First-principles data

Compound; Space group; System; lab value; Method; Remark; Result
Ga4Te3Se; Pm; +4.5% shear strain between [100] and [010]; -; rVV10; -; "energy relative to the unstrained cell 4.854 meV/atom; shear stress 1.144 GPa"
SrY₂Si₃O₁₀; P1̄; -; -; r²SCAN; -; "electron Frohlich coupling 2.49; electron polaron binding 161 meV; electron polaron mass 0.83 m_e; hole Frohlich coupling 10.3; mean longitudinal polar phonon 62 meV"
NiAuF; Pmn2₁; 300 K; -; r²SCAN; -; "frequency below which heat is carried in 100 nm grains (50%) 57 cm-1; frequency below which heat is carried in 100 nm grains (90%) 175 cm-1"
AgZnGaTe₃; Cm; self-trapped electron polaron; -; r²SCAN+rVV10; no self-trapped carrier was found; trapping energy 0.00 eV
HfTe; I4₁md; -; -; r²SCAN; -; "interband ε2 (0.5 eV) 15; interband ε2 (0.75 eV) 22; interband ε2 (1 eV) 32; interband ε2 (1.25 eV) 32; interband ε2 (1.5 eV) 20; interband ε2 (2 eV) 17"
CuCr₂O₄ (cupric chromite); Pnma; -; CuCr2O4 (tetragonal, I41/amd): density = 5.4 g/cm³ (298 K); r²SCAN+U; -; density 5.48 g/cm³
Ba₅In₂P₆; Pbam; -; -; r²SCAN+rVV10; -; "mean Bader charge (Ba) 1.33 e; mean Bader charge (In) 0.68 e; mean Bader charge (P) -1.34 e"
Mo₂BeB; Amm2; -; -; r²SCAN; -; net magnetic moment 0.0 μB/atom
C11H17N5O; P-1; -; -; r²SCAN+rVV10; -; "mean Bader charge (C) 0.31 e; mean Bader charge (H) 0.06 e; mean Bader charge (O) -1.27 e; mean Bader charge (N) -0.62 e"
Cu₂PuCl₈; P1̄; -; -; r²SCAN+rVV10; -; "calculated least direct gap 0.77 eV; calculated band gap with spin-orbit coupling 0.75 eV"
PbS (lead monosulfide); Cmcm; -; -; r²SCAN + SOC; The undoped crystal's own electrons and holes change the coefficient by 10 μV/K or more up to 10¹⁸ per cm³ at 900 K, and the second set's often at heavier doping and lower temperature too. Those values hang on the gap, and on giving electrons and holes the same relaxation time. r2SCAN usually makes a gap too narrow. HSE06 gives these bands a gap of 1.29 eV; "undoped Seebeck coefficient (600 K) -2 μV/K; undoped Seebeck coefficient (900 K) -42 μV/K"
BaAu₂Sb₂; P2₁/m; -; -; r²SCAN+rVV10; -; "states at the Fermi level per eV per atom of its element (Ba 5d) 0.24; states at the Fermi level per eV per atom of its element (Au 5d) 0.13; states at the Fermi level per eV per atom of its element (Sb 5s) 0.038; states at the Fermi level per eV per atom of its element (Sb 5p) 0.53"
ZrTi₂Co; Pnma; -; -; r²SCAN; -; formation energy -0.1 eV/atom
CuMgF6; P312; -; -; HSE06; -; calculated band gap 1.7 eV
zircon-type yttrium vanadate; -; -; -; HSE06; the highest polar mode's; TO phonon at Γ 828 cm⁻¹
K₃Sc₂PuS₆; C2/m; -; -; r²SCAN; -; "mean Bader basin volume (K) 20.8 Å³; mean Bader basin volume (Sc) 10.5 Å³; mean Bader basin volume (Pu) 20.4 Å³; mean Bader basin volume (S) 31.6 Å³"
Sc₂RuAl₃; P6₃/mmc; -; -; r²SCAN; -; "width of the hyperbolic range of photon energy 0.00 eV; chroma C* 4; lightness L* 79; redness a* 1; yellowness b* 4; least plasma energy over polarisations 2.28 eV"
PtGeSb; P21/c; -; -; r²SCAN; -; "elastic constant (C44) 61.1 GPa; elastic constant (C55) 63.3 GPa; elastic constant (C66) 85.4 GPa; elastic constant (C15) 11.7 GPa; elastic constant (C25) -16.4 GPa; elastic constant (C35) -28.1 GPa"
Sc₆Ir₅Ge; Immm; -; -; r²SCAN; -; "colour CIELAB (L*) 75; colour CIELAB (a*) 8; colour CIELAB (b*) 19; colour CIELAB (C*) 20"
Co₂O₃ (dicobalt trioxide); R3̄c; -; Co2O3 (phase not stated): band gap = 1.8 eV (approximate value); r²SCAN; -; r2SCAN gap without the coupling 1.24 eV
K2BaMnV2O8; P-3m1; -; volume = 15.02 Å³/atom (293 K, diffraction); r²SCAN+U; -; volume 15 Å³/atom
GaAl₆As₅P₂; R3m; -; -; PET-MAD-S 1.6 (machine-learned potential); -; volume 22 Å³/atom
Ba2InAsO; P21/m; -; -; r²SCAN+rVV10; -; "mean Bader basin volume (Ba) 28.1 Å³; mean Bader basin volume (In) 31.1 Å³; mean Bader basin volume (As) 38.0 Å³; mean Bader basin volume (O) 17.8 Å³"
Cd₂Fe₃Si; R3̄m; (0001) plane strained biaxially by +1.6%; -; PBEsol; -; volume 14 Å³/atom